Simulation summary

compound, symmetry, system, measured, functional, remark, result
La-Rh-In compound LaRhIn₂, #63, -, -, DFT-PBE, -, compression modulus 76 GPa
Mg3Sc2Si3O12, I-42d, -, -, DFT-r2SCAN, -, volume per atom 10.7 Å3/atom
GeSb, P-3m1, -, -, r2SCAN+rVV10, -, magnetization M 0.00 Bohr magnetons per atom
tin mercury sulfide (SnHgS₂), #115, -, -, DFT-PBEsol, -, "ρ_calc 5.467 g cm⁻³; avg. NN distance r_NN 2.617 Å; lattice parameter a 4.305 Å; c-axis lattice parameter 6.283 Å; ⟨d_NN⟩ (Sn site, 4-fold coordination) 2.771 Å"
lithium titanium oxide (LiTiO₂), #141, -, -, DFT-PBEsol, -, "C33 308.8 GPa; C44 106.3 GPa; ν (Hill average) 0.206; longitudinal sound velocity v_l (polycrystalline) 9.310 km/s; speed of sound (shear waves, polycrystal) 5.666 km/s; Debye temperature from elastic constants 913.3 K"
CdNi2O3, P-3m1, -, -, r2SCAN+U, -, ρ_calc 7.42 g cm⁻³; energy above the lowest-energy combination of other phases 58 meV/atom
thallium copper oxide (TlCuO), #82, -, -, r2SCAN+rVV10, -, ρ_calc 8.66 g cm⁻³; energy above the lowest-energy combination of other phases 30 meV/atom; crystal binding energy relative to isolated atoms 3.69 eV/atom
monoclinic CuF2, P21/c, -, "ordered moment = 0.75 μB (for Cu, at 1.9 K, by neutron diffraction, on a powder)", r2SCAN+rVV10, -, largest atom-resolved magnetic moment 0.74 μ_B; spontaneous magnetization 0.00 T; E(lowest non-FM order) − E(FM) -25 meV per magnetic atom
CdHgI4, P-4m2, -, -, DFT (LDA), -, hole eff. mass (directional harmonic avg.) 0.474 m_0; Voigt–Reuss–Hill shear modulus 6.73 GPa; Young's modulus (Voigt–Reuss–Hill average) 17.83 GPa; C11 35.37 GPa; C12 7.14 GPa
calcium copper nitride (CaCuN), #123, -, -, DFT-r2SCAN, -, ρ_calc 4.26 g cm⁻³; crystal binding energy relative to isolated atoms 4.16 eV/atom; electronic DOS g(E_F) 0.151 per eV per atom
Cs2RbMn2F9, C2, -, -, r2SCAN+U+rVV10, the magnetic order is undecided, largest atom-resolved magnetic moment 3.23 μ_B; spontaneous magnetization 0.39 T; E(lowest non-FM order) − E(FM) 0.0 meV per magnetic atom
Ca-Lu-Pd compound CaLuPd₂, #123, -, -, DFT-r2SCAN, -, magnetization M 0.00 Bohr magnetons per atom
europium platinum boride (EuPt₄B), #191, -, -, DFT-r2SCAN, -, ρ_calc 15.83 g cm⁻³; energy above the lowest-energy combination of other phases -2 meV/atom; crystal binding energy relative to isolated atoms 5.95 eV/atom; electronic DOS g(E_F) 0.98 per eV per atom
Sc₂HfAl₂C₃O₂, #160, -, -, DFT-r2SCAN, -, magnetization M 0.00 Bohr magnetons per atom
zinc blende BP, -, +1.5% biaxial strain in the (110) plane, unstrained BP (F-43m): band gap = 2.1 eV, DFT-r2SCAN, -, calculated energy band gap 1.34 eV
hafnium molybdenum vanadium carbide (HfMoVC₂), #160, -, -, DFT-PBEsol, -, wavenumber of the lowest-lying optical phonon at the Brillouin zone centre (negative if imaginary) 115.7 1/cm; ρ_ph(300 K) in the ab plane 21.72 uOhm cm; e-ph resistivity at 300 K (I ∥ c) 23.43 uOhm cm; electron-phonon coupling strength λ 0.325; electronic mean free path at T = 300 K 8.081 nm
Ta-Os compound Ta₂Os, #12, -, -, DFT-PBE, -, ρ_calc 18.19 g cm⁻³; energy above the lowest-energy combination of other phases 43 meV/atom; crystal binding energy relative to isolated atoms 8.51 eV/atom; electronic DOS g(E_F) 0.59 per eV per atom
Ag-Cd compound Ag₂Cd, #166, on the lattice of Ag2In, -, DFT-r2SCAN, -, density of states within about 0.2 eV of the Fermi energy 0.283 states/eV per atom; isotropically averaged Drude plasma energy 8.327 eV; Drude plasma frequency for light polarized in the basal plane 8.091 eV; c-axis unscreened plasma energy 8.779 eV; direction-averaged ρλ 10.09 10⁻¹⁶ Ω m²; ρ_0λ within the basal plane 10.38 10⁻¹⁶ Ω m²
Sc-Ti-Co compound Sc₂TiCo₂, #139, -, -, DFT-PBE, -, ρ_calc 5.13 g cm⁻³; energy above the lowest-energy combination of other phases 26 meV/atom; crystal binding energy relative to isolated atoms 5.01 eV/atom; electronic DOS g(E_F) 0.93 per eV per atom
aluminum arsenide (AlAs), -, "+1.5% biaxial strain in the (110) plane, other dimensions held", "unstrained AlAs (zinc blende, F-43m): highest zone-centre phonon = 363 cm⁻¹ (Raman)", DFT-PBEsol, without LO-TO splitting, maximum zone-center phonon frequency (no LO-TO splitting) 344 1/cm
4H-SiC, #186, +1.6% uniaxial strain along [1-100], "unstrained SiC (4H, P63mc): band gap = 3.26 eV (indirect)", GW (G0W0@PBE), -, calculated energy band gap 2.98 eV
B2 PdCu, #221, -, "formation enthalpy = -25.3 kJ/mol, or -0.131 eV/atom", DFT-PBE, -, E_form -0.12 eV/atom
cadmium tin sulfide (CdSnS₂), #115, -, -, DFT-r2SCAN, doubtful, effective mass of electrons 0.37 m_0
ordered Sn₀.₅Si₀.₅O₂, #65, +2% biaxial strain in the (001) plane, -, DFT-PBEsol, -, low-frequency dielectric constant 13.5
sodium lanthanum rhodium hydride (NaLaRhH₆), #47, -, -, "a learned potential, which relaxed it where DFT didn't", -, MLIP-optimized volume 10.59 Å3/atom; ML-potential formation energy at its own relaxed geometry -0.434 eV/atom; energy above hull after MLIP-only relaxation 40 meV/atom
ScNbP₂Br₂, #6, -, -, PBE+D3(BJ), -, average spacing between neighboring layers 5.743 Å
zinc tin sulfide (Zn₂SnS₄), #82, (112) slab, -, r2SCAN+rVV10, -, specific surface energy 0.71 J m-2
SiO₂, #9, at 6 GPa, -, DFT-PBEsol, -, wavenumber of the lowest-lying optical phonon at the Brillouin zone centre (negative if imaginary) 51.32 1/cm
GdMgZn, P-62m, -, -, DFT-PBE, -, magnetization M 2.51 Bohr magnetons per atom
CoNi2H2, P-3m1, "double counting: fixed, kelvin: 600", -, "PBEsol+DMFT at 600 K with a fixed double counting, paramagnetic", -, band gap of the paramagnetic state from DMFT 0.0 eV; m*/m_band (DMFT) 1.8; coefficient of the T-linear electronic heat capacity per formula unit in DMFT 34.3 mJ/(mol K²); largest PM-state long-lived site magnetic moment along one axis calculated with DMFT 0.5 μ_B; highest DMFT-calculated instantaneous local moment along the quantization axis 1.47 μ_B
Ga₂SiAs₂, #44, -, -, DFT-r2SCAN, -, magnetization M 0.00 Bohr magnetons per atom
K₂TeI₆, #14, -, -, r2SCAN+rVV10, -, E_form -0.86 eV/atom